First-principles data

formula; space group; system; functional; remark; result; measured
SrCaGa4O8; Imm2; -; r²SCAN; -; "electron density of states mass 0.37 m_e; effective density of conduction states at 300 K 5.6e+18 per cm³; distance to the next conduction band 3.44 eV; hole mass 4.8 m_e; hole density of states mass 7.9 m_e; effective density of valence states at 300 K 5.5e+20 per cm³"; -
rubidium aluminum fluoride (Rb3AlF6); C2/m; -; r²SCAN; -; volume 17.3 Å³/atom; -
CuBSeS; Cc; Se on B's site; r²SCAN with HSE06 band edges; -; "transition level above valence band (-1/-2) 1.92 eV; transition level below conduction band (-1/-2) 0.46 eV"; -
BaSr2Y2Cu2PtO10; Cm; -; Boltzmann equation in r²SCAN+U; without scattering by spins; "ratio of the best direction's lattice thermal conductivity to the worst's at 300 K by the Boltzmann equation in r2SCAN+U 1.51; lattice thermal conductivity in its worst direction at 300 K by the Boltzmann equation in r2SCAN+U 1.70 W/(m K); mean lattice thermal conductivity at 300 K by the Boltzmann equation in r2SCAN+U 2.23 W/(m K); mean lattice thermal conductivity in r2SCAN+U at 300 K in grains of 20 nm 1.48 W/(m K)"; -
AgC6F5; Cmcm; -; r²SCAN+rVV10; -; "electrons per atom (filled shells, Ag 4d) 9.8; band centre from the valence band top (filled shells, Ag 4d) -2.77 eV; electrons per atom (filled shells, C 2p) 2.4; band centre from the valence band top (filled shells, C 2p) -5.81 eV; electrons per atom (filled shells, F 2p) 5.3; band centre from the valence band top (filled shells, F 2p) -6.48 eV"; -
SiO2; P2_12_12_1; -1% (001) biaxial strain; Tersoff (force field); -; volume 15.1 Å³/atom; unstrained SiO2 (P212121): volume = 15.57 Å³/atom (diffraction)
CaPd deposited on amorphous Al2O3; -; -; r²SCAN with HSE06 band edges; "a learned potential made the glass; doubtful"; hole barrier 5.038 eV; -
C26H34Br2N2; P-1; -; r²SCAN+rVV10; -; "shear modulus 4.7 GPa; Young's modulus 12.4 GPa; Poisson ratio 0.31; density 1.55 g/cm³; hydrostatic bulk modulus 10.3 GPa; universal anisotropy index 2.3"; -
Y2PtZn intermetallic; Amm2; -; r²SCAN; -; "plasma frequency 3.63 eV; rms Fermi velocity 3.88 ×10⁵ m/s; resistivity times mean free path 16.2 ×10⁻¹⁶ Ω m²; lowest plasma frequency 2.97 eV; highest plasma frequency 4.30 eV; resistivity times mean free path along best axis 11.7 ×10⁻¹⁶ Ω m²"; -
ytterbium arsenide (YbAs); Fm-3m; -; GGA-PBEsol; -; formation energy -1.18 eV/atom; formation enthalpy = -61.8 kcal/mol, or -1.34 eV/atom (NaCl structure)
C54 TiSi2; -; diffusion of the Al_Ti-V_Ti complex; r²SCAN; -; "migration barrier (within the (0 0 1) plane) 4.05 eV; upper bound on the migration barrier (in all three dimensions) 4.05 eV"; -
YIr2Ga2 intermetallic; I4/mmm; -; r²SCAN; -; "interband ε2 (3 eV) 11; interband ε2 (5 eV) 8.2"; -
melt-quenched amorphous Si40As24Se36; -; -; r²SCAN+rVV10; a learned potential made the glass; "density 3.570 g/cm³; Young's modulus 33.354 GPa; mean coordination 3.033; mean bond length 2.356 Å; formation energy -0.155 eV/atom"; -
Ba2SbAsO6; Fm-3m; -; DD-PBE0; -; calculated band gap 1.51 eV; -
C8H16CuF6N4O4V; P2/c; -; r²SCAN+rVV10; -; mean Bader charge (F) -0.70 e; -
Cd4HgSe2Te3; R3m; +3.6% uniaxial strain along [11-20]; r²SCAN; -; "energy relative to the unstrained cell 4.954 meV/atom; uniaxial stress, positive in tension 1.392 GPa"; -
KCl(100)/BaSnO3(110), lattice match 2; -; -; r²SCAN+rVV10; -; "work of separation 0.424 J/m²; shortest distance across 2.53 Å; interface dipole -0.837 eV"; -
SnGeTe2; R3m; -; r²SCAN; -; net magnetic moment 0.00 μB/atom; -
CdGe0.375Si0.625P2; I-42d; random solid solution; HSE; -; calculated band gap 2.01 eV; -
B3AsO6; C2; -; r²SCAN shifted to the HSE06 gap; -; "onset of direct absorption at 1 per μm 6.47 eV; calculated onset above band gap 0.32 eV; onset of direct absorption at 10 per μm 6.57 eV; direct absorption at 589 nm 0.00 per μm; efficiency of an ideal solar cell 0.5 μm thick by direct absorption 0.0 %"; -
AgNi(CO3)2; C2/c; -; r²SCAN+U; -; "elastic constant (C11) 138 GPa; elastic constant (C12) 93.1 GPa; elastic constant (C13) 101 GPa; elastic constant (C22) 172 GPa; elastic constant (C23) 67.0 GPa; elastic constant (C33) 198 GPa"; -
RbPuBrCl3; C2/m; -; r²SCAN+rVV10; -; net magnetic moment 0.83 μB/atom; -
rock salt TaC; Fm-3m; -; r²SCAN; -; formation energy -0.69 eV/atom; formation enthalpy = -143.6 kJ/mol (298 K)
K2TeI6; I4/m; on the lattice of K2TeAt6; DFT-LDA; -; mean electron effective mass 0.64 m_e; -
InBi(001)/LaMg(111), lattice match 3; -; -; r²SCAN+rVV10; -; "work of separation 2.20 J/m²; shortest distance across 3.09 Å; contact potential 1.85 eV"; -
ZrAuIn; F-43m; -; r²SCAN; -; bulk modulus 119 GPa; -
Cu3Au-type PdAu3; -; -; r²SCAN; -; field gradient Vzz (Pd) 0.00 ×10²¹ V/m²; -
thallium gadolinium selenide (TlGdSe2); R-3m; -; r²SCAN+rVV10; -; "gap slope with pressure -71.8 meV/GPa; calculated gap slope with log volume 3.22 eV; calculated least direct gap slope with log volume 4.70 eV; log moment slope with log volume 0.00; hydrostatic bulk modulus 44.8 GPa"; -
TaCoIrAl intermetallic; F-43m; -; r²SCAN; -; net magnetic moment 0.50 μB/atom; -
C12H24N2O6S2V; P1; -; r²SCAN+rVV10; -; "field gradient Vzz (V) -2.26 ×10²¹ V/m²; field gradient's asymmetry (V) 0.69; quadrupole coupling size (V) 2.85 MHz; highest NQR line (V) 0.579 MHz"; -
SrGeO3; P-1; interstitial Ge; r²SCAN with HSE06 band edges; further charges may be stable; emission width at 300 K (electron capture at charge +4) 0.76 eV; -
lanthanum rhodium phosphide (LaRh2P2); P4/nmm; (100) slab, 12.5 Å thick; rVV10; -; calculated band gap 0.00 eV; -